Simulation summary

LiPaO<sub>3</sub> [No. 63], element: O by harmonic phonons in HSE06 (as a correction to r2SCAN's) -> upper edge divided by lower edge of the lowest-frequency gap in the HSE06 phonon spectrum (set to 1 without a gap) 1.01, HSE06 zero-point energy 65.9 meV per atom, S<sub>vib</sub> (298 K, HSE06) 93.5 J/(mol K), harmonic vibrational specific heat C<sub>v</sub> at T = 298 K calculated with HSE06 96.0 J/(mol K), average O phonon frequency (HSE06) 405 cm-1, ⟨F⟩_O (HSE06) 175 N/m
TiGeO4 [Cmmm] by harmonic phonons in HSE06 (as a correction to r2SCAN's) -> upper edge divided by lower edge of the lowest-frequency gap in the HSE06 phonon spectrum (set to 1 without a gap) 1, HSE06 zero-point energy 78.7 meV per atom, S<sub>vib</sub> (298 K, HSE06) 87.6 J/(mol K), harmonic vibrational specific heat C<sub>v</sub> at T = 298 K calculated with HSE06 105.6 J/(mol K)
MgH2 [Pa-3] by harmonic phonons in HSE06 (as a correction to r2SCAN's) -> upper edge divided by lower edge of the lowest-frequency gap in the HSE06 phonon spectrum (set to 1 without a gap) 1.19, HSE06 zero-point energy 137.6 meV per atom, S<sub>vib</sub> (298 K, HSE06) 31.8 J/(mol K), harmonic vibrational specific heat C<sub>v</sub> at T = 298 K calculated with HSE06 34.5 J/(mol K); vs experiment: MgH2 (P42/mnm): standard entropy = 31.1 J/(mol K) (single crystal, 298 K), heat capacity = 35.4 J/(mol K) (298.15 K, evaluated compilation)
pyrochlore Lu<sub>2</sub>V<sub>2</sub>O<sub>7</sub> [No. 227] by harmonic phonons in HSE06 (with PBEsol+U's Born charges) -> upper edge divided by lower edge of the lowest-frequency gap in the HSE06 phonon spectrum (set to 1 without a gap) 1.07, HSE06 zero-point energy 62.9 meV per atom, S<sub>vib</sub> (298 K, HSE06) 242 J/(mol K), harmonic vibrational specific heat C<sub>v</sub> at T = 298 K calculated with HSE06 213 J/(mol K)
VP<sub>2</sub>O<sub>6</sub> [No. 15], element: V by harmonic phonons in HSE06 (as a correction to r2SCAN's, with PBEsol+U's Born charges) -> upper edge divided by lower edge of the lowest-frequency gap in the HSE06 phonon spectrum (set to 1 without a gap) 1.13, HSE06 zero-point energy 99.9 meV per atom, S<sub>vib</sub> (298 K, HSE06) 129.6 J/(mol K), harmonic vibrational specific heat C<sub>v</sub> at T = 298 K calculated with HSE06 139.5 J/(mol K), V phonon band center from HSE06 251 cm-1, ⟨F⟩_V (HSE06) 222 N/m
MgPtO3 [R-3], element: O by harmonic phonons in HSE06 (as a correction to r2SCAN's) -> upper edge divided by lower edge of the lowest-frequency gap in the HSE06 phonon spectrum (set to 1 without a gap) 1.18, HSE06 zero-point energy 76.7 meV per atom, S<sub>vib</sub> (298 K, HSE06) 78.0 J/(mol K), harmonic vibrational specific heat C<sub>v</sub> at T = 298 K calculated with HSE06 89.0 J/(mol K), average O phonon frequency (HSE06) 512 cm-1, ⟨F⟩_O (HSE06) 270 N/m
Li11O6 [P63/mmc], element: O by harmonic phonons in HSE06 (as a correction to r2SCAN's, with PBEsol's Born charges) -> upper edge divided by lower edge of the lowest-frequency gap in the HSE06 phonon spectrum (set to 1 without a gap) 1, HSE06 zero-point energy 79.2 meV per atom, S<sub>vib</sub> (298 K, HSE06) 221 J/(mol K), harmonic vibrational specific heat C<sub>v</sub> at T = 298 K calculated with HSE06 299 J/(mol K), average O phonon frequency (HSE06) 372 cm-1, ⟨F⟩_O (HSE06) 145 N/m
copper(I) oxide (Cu2O) [No. 64], element: Cu by harmonic phonons in HSE06 (as a correction to r2SCAN's) -> upper edge divided by lower edge of the lowest-frequency gap in the HSE06 phonon spectrum (set to 1 without a gap) 1.06, HSE06 zero-point energy 47.7 meV per atom, S<sub>vib</sub> (298 K, HSE06) 88.8 J/(mol K), harmonic vibrational specific heat C<sub>v</sub> at T = 298 K calculated with HSE06 63.3 J/(mol K), Cu phonon band center from HSE06 154 cm-1, ⟨F⟩_Cu (HSE06) 142 N/m; vs experiment: Cu2O (Pn-3m): heat capacity = 63.6 J/(mol K) (298 K); Cu2O (cubic, Pn-3m): standard entropy = 92.9 J/(mol K) (298 K)
Ca<sub>4</sub>Nb<sub>2</sub>O<sub>9</sub> [No. 158], element: O by harmonic phonons in HSE06 (as a correction to r2SCAN's) -> upper edge divided by lower edge of the lowest-frequency gap in the HSE06 phonon spectrum (set to 1 without a gap) 1.04, HSE06 zero-point energy 63.1 meV per atom, S<sub>vib</sub> (298 K, HSE06) 296 J/(mol K), harmonic vibrational specific heat C<sub>v</sub> at T = 298 K calculated with HSE06 294 J/(mol K), average O phonon frequency (HSE06) 410 cm-1, ⟨F⟩_O (HSE06) 191 N/m
CdSnAsP [No. 9], element: Sn by harmonic phonons in HSE06 (as a correction to r2SCAN's) -> upper edge divided by lower edge of the lowest-frequency gap in the HSE06 phonon spectrum (set to 1 without a gap) 1.09, HSE06 zero-point energy 32.1 meV per atom, S<sub>vib</sub> (298 K, HSE06) 142.8 J/(mol K), harmonic vibrational specific heat C<sub>v</sub> at T = 298 K calculated with HSE06 92.8 J/(mol K), Sn phonon band center from HSE06 137 cm-1, ⟨F⟩_Sn (HSE06) 178 N/m
SiB<sub>2</sub>O<sub>5</sub> [No. 19] by harmonic phonons in HSE06 (as a correction to r2SCAN's) -> upper edge divided by lower edge of the lowest-frequency gap in the HSE06 phonon spectrum (set to 1 without a gap) 1.01, HSE06 zero-point energy 125.1 meV per atom, S<sub>vib</sub> (298 K, HSE06) 71.2 J/(mol K), harmonic vibrational specific heat C<sub>v</sub> at T = 298 K calculated with HSE06 97.6 J/(mol K)
TiMoRuTe [No. 129], element: Te by harmonic phonons in HSE06 (as a correction to r2SCAN's) -> upper edge divided by lower edge of the lowest-frequency gap in the HSE06 phonon spectrum (set to 1 without a gap) 1, HSE06 zero-point energy 35.2 meV per atom, S<sub>vib</sub> (298 K, HSE06) 118.0 J/(mol K), harmonic vibrational specific heat C<sub>v</sub> at T = 298 K calculated with HSE06 92.4 J/(mol K), Te phonon band center from HSE06 161 cm-1, ⟨F⟩_Te (HSE06) 214 N/m
V<sub>2</sub>P<sub>2</sub>O<sub>7</sub> [No. 15], element: V by harmonic phonons in HSE06 (as a correction to r2SCAN's, with PBEsol+U's Born charges) -> upper edge divided by lower edge of the lowest-frequency gap in the HSE06 phonon spectrum (set to 1 without a gap) 1.04, HSE06 zero-point energy 93.1 meV per atom, S<sub>vib</sub> (298 K, HSE06) 170 J/(mol K), harmonic vibrational specific heat C<sub>v</sub> at T = 298 K calculated with HSE06 178 J/(mol K), V phonon band center from HSE06 231 cm-1, ⟨F⟩_V (HSE06) 187 N/m
Li2TiO3 [C2/m], element: Ti by harmonic phonons in HSE06 (as a correction to r2SCAN's) -> upper edge divided by lower edge of the lowest-frequency gap in the HSE06 phonon spectrum (set to 1 without a gap) 1, HSE06 zero-point energy 71.9 meV per atom, S<sub>vib</sub> (298 K, HSE06) 94.8 J/(mol K), harmonic vibrational specific heat C<sub>v</sub> at T = 298 K calculated with HSE06 111.0 J/(mol K), Ti phonon band center from HSE06 308 cm-1, ⟨F⟩_Ti (HSE06) 376 N/m; vs experiment: Li2TiO3 (C2/c): standard entropy = 91.8 J/(mol K) (298.15 K), heat capacity = 109.9 J/(mol K) (298.15 K)
Be3SiO5 [P-1] by harmonic phonons in HSE06 (as a correction to r2SCAN's) -> upper edge divided by lower edge of the lowest-frequency gap in the HSE06 phonon spectrum (set to 1 without a gap) 1, HSE06 zero-point energy 111.8 meV per atom, S<sub>vib</sub> (298 K, HSE06) 82.8 J/(mol K), harmonic vibrational specific heat C<sub>v</sub> at T = 298 K calculated with HSE06 121.5 J/(mol K)
BiMg2O4 [C2/m] by HSE06, harmonic -> upper edge divided by lower edge of the lowest-frequency gap in the HSE06 phonon spectrum (set to 1 without a gap) 1, HSE06 zero-point energy 61.4 meV per atom, S<sub>vib</sub> (298 K, HSE06) 140.0 J/(mol K)
SrCd<sub>3</sub>O<sub>4</sub> [No. 167], element: Sr by harmonic phonons in HSE06 (as a correction to r2SCAN's) -> upper edge divided by lower edge of the lowest-frequency gap in the HSE06 phonon spectrum (set to 1 without a gap) 1.02, HSE06 zero-point energy 40.5 meV per atom, S<sub>vib</sub> (298 K, HSE06) 240.0 J/(mol K), harmonic vibrational specific heat C<sub>v</sub> at T = 298 K calculated with HSE06 177.6 J/(mol K), Sr phonon band center from HSE06 176 cm-1, ⟨F⟩_Sr (HSE06) 188 N/m